First-principles data

Within DFT-HSE06, Ti3W2Ru (P4/mmm, no. 123) is found to have an electronic DOS in a window of about ±0.2 eV centered on the Fermi energy of 0.821 states/eV per atom.
ZnPb3O4 (Amm2, no. 38) was studied in MACE-MPA-0 (machine-learned potential) (remark: without LO-TO splitting), where its highest-frequency Γ mode without LO–TO splitting equals 430 cm-1.
Within r2SCAN with HSE06 band edges, Ga on C's site in 4H-SiC (P63mc) (site 2b at 1/3 2/3 0.44, in the growth that favours it most) (remark: further charges may be stable) is found to have a formation energy (charge +3, Fermi level at VBM) of 3.85 eV, a formation energy (charge +2, Fermi level at VBM) of 3.97 eV, a formation energy (charge +1, Fermi level at VBM) of 4.70 eV, a formation energy (charge 0, Fermi level at VBM) of 6.02 eV and a formation energy (charge -1, Fermi level at VBM) of 7.83 eV.
Within DFT-r2SCAN, α-quartz GeO2 (P3121) is found to have a pressure coefficient of the highest-frequency mode of -1.8 cm-1/GPa, a Grueneisen coefficient of the highest-lying vibrational mode of -0.08, a lowest mode gamma of vibrations at 50 cm-1 or higher of -0.23 and a K_0 of 40 GPa. In the lab, GeO2 (P3121) shows a bulk modulus of 39.1 GPa (quartz structure, isothermal, neutron diffraction compression).
The (110) surface of LuCu2O4 (I41/a) (ending in O over 2 Cu, from the bulk band edges) was studied in DFT-HSE06, where its surface IP equals 7.0 eV.
Na3Sr2WO6 (C2/m, no. 12) was studied in r2SCAN+U, where its abs(m_spin) on W (SOC) equals 0.42 Bohr magnetons.
Ca4Pt2N (I4/mmm, no. 139) was studied in DFT-r2SCAN, where its perceptual lightness L* equals 68, its CIE a* equals 3, its CIELAB b* equals -1 and its chroma in the CIE L*a*b* colour space equals 3.
A (010)-oriented surface of CrB-type NiB was studied in the study of adsorption in HSE06+D4 (starting from r2SCAN's structures), where its adsorption energy ΔE_H calculated with HSE06+D4 equals -0.32 eV, its E_ads of CO (HSE06+D4) equals -1.11 eV and its E_ads(H) − E_ads(CO) (HSE06+D4) equals 0.79 eV.
HfCuSi (Pnma, no. 62) was studied in DFT-r2SCAN, where its V_zz(Hf) equals -9.26 ×10²¹ V/m², its EFG asymmetry parameter η at the Hf site equals 0.71, its unsigned quadrupole coupling constant (QCC) of Hf equals 755 MHz, its highest pure quadrupole resonance frequency of hafnium equals 153 MHz, its V_zz(Cu) equals 1.64 ×10²¹ V/m² and its EFG asymmetry parameter η at the Cu site equals 0.67.
Within DFT-r2SCAN, Zr5Ti (P-62m) is found to have a mean Bader charge on zirconium atoms of -0.05 e and a mean Bader charge on titanium atoms of 0.29 e.
Within DFT-HSE06, conduction electrons in PrP5 (P21/m, no. 11) is found to have a maximum PF/τ at 600 K with a Seebeck coefficient of at least 100 μV/K in magnitude of 9.4 ×10¹⁰ W/(m K² s).
GaTe (R3m, no. 160) was studied in r2SCAN+rVV10 and r2SCAN (remark: signs depend on the cell's orientation), where its piezo constant e15 equals 0.04 C/m2, its piezo constant e22 equals -0.12 C/m2, its piezo constant e31 equals 0.01 C/m2 and its piezo constant e33 equals 0.06 C/m2.
Cs2PdSi5Se4S8 (I4/mcm, no. 140) was studied in DFT-r2SCAN, where its net spin moment equals 0.0 μB/atom.
Sr2HfO3F2 (P4/nmm, no. 129) was studied in SevenNet-l3i5 (machine-learned potential), where its formation energy equals -3.5 eV/atom.
Zr4CoPt (P4/mcc, no. 124) was studied in DFT-r2SCAN, where its formation energy equals -0.5 eV/atom.
Within r2SCAN+rVV10, ordered Zr0.5Ti0.5O2 (P2/c, no. 13) is found to have a B_0 of 220 GPa. When Zr0.5Ti0.5O2 (columbite-type (alpha-PbO2), disordered cations, Pbcn) is measured, the bulk modulus is 144 GPa (ceramic, 300 K, high-pressure x-ray diffraction).
Within DFT-r2SCAN, Ba8Ag5Au (I-4, no. 82) is found to have a B_0 of 19 GPa.
Within DFT-HSE06, Li2ScPaTe4 (P2/m) is found to have a computed band gap of 0.0 eV.
TiCuZn (P-6m2, no. 187) was studied in DFT-r2SCAN, where its V_zz(Ti) equals -1.17 ×10²¹ V/m², its EFG asymmetry parameter η at the Ti site equals 0.00, its unsigned quadrupole coupling constant (QCC) of Ti equals 6.98 MHz, its highest pure quadrupole resonance frequency of titanium equals 1.50 MHz, its V_zz(Cu) equals 2.19 ×10²¹ V/m² and its EFG asymmetry parameter η at the Cu site equals 0.00.
Within DFT-PBEsol, PtHgF6 (R-3, no. 148) is found to have a G_VRH of 11.03 GPa, a VRH Young's modulus of 29.67 GPa, an elastic constant C11 of 42.88 GPa, an elastic constant C12 of 18.87 GPa and an elastic constant C13 of 29.80 GPa.
Within r2SCAN+rVV10 shifted to the HSE06 gap, RbBiGeS4 (P21/c, no. 14) is found to have a computed onset energy in excess of the band gap E_g of 0.32 eV, a direct absorption edge (α = 10 μm⁻¹) of 3.41 eV, an α_dir(589 nm) of 0.00 per μm and a maximum theoretical PV efficiency for a 0.5-micrometer-thick absorber (direct absorption only) of 5.8 %.
Ag3PtCu2Al2 (Fmmm, no. 69) was studied in r2SCAN+SOC, where its volume per atom equals 15 Å3/atom.
Within optB88-vdW, AuAl (Pm-3m, no. 221) is found to have a computed band gap of 0.0 eV. As measured, AuAl (phase not stated) has a band gap of 0 eV (metallic, no gap).
Within DFT-r2SCAN, langasite-type La3Ga5ZrO14 is found to have a volume per atom of 13 Å3/atom.
Within HSE06@PBE, RbTaCl6 (Cmme, no. 67) (at 2.5 GPa) is found to have a computed band gap of 2.7 eV.
Within DFT-r2SCAN, Cs2Al2Sb2O7 (P-3m1, no. 164) (at 300 K) is found to have a phonon thermal conductivity along the a axis of 3.4 W/(m·K), a b-direction phonon thermal conductivity k_ph of 3.4 W/(m·K) and a lattice thermal conductivity along the c axis of 1.1 W/(m·K).
TiRuCu (I4mm, no. 107) was studied in DFT-r2SCAN, where its formation energy equals -0.3 eV/atom.
Cu vacancy in chalcopyrite CuInSe2 (I-42d) (in the growth that favours it most) was studied in r2SCAN with HSE06 band edges, where its formation energy with the Fermi level at midgap equals 0.09 eV.
Within PBEsol+DMFT at 600 K with a fixed double counting, paramagnetic, Ti2NbTl (P4/mmm) is found to have an energy gap from paramagnetic DMFT of 0.0 eV, a DMFT mass enhancement 1/Z of 1.17, a γ per formula unit (DMFT) of 11.4 mJ/(mol K²), a largest single-axis instantaneous local moment from dynamical mean-field theory of 1.74 Bohr magnetons and a largest long-lived local moment along one axis in paramagnetic DMFT of 0.12 Bohr magnetons.
C4H8O2 (P-1) was studied in r2SCAN + SOC, where its SOC-induced valence-band spin splitting equals 0.00 meV, its α (VB spin splitting) equals 0.00 eV Å, its conduction-electron spin splitting equals 0.00 meV and its SOC-induced spin-splitting parameter α (conduction band) equals 0.00 eV Å.
Within r2SCAN+rVV10, BaCdAlF7 (P2/c, no. 13) is found to have a B_0 of 81 GPa.
Within DFT-r2SCAN, V3Fe2Ga2 (R-3m) is found to have a volume per atom of 13 Å3/atom.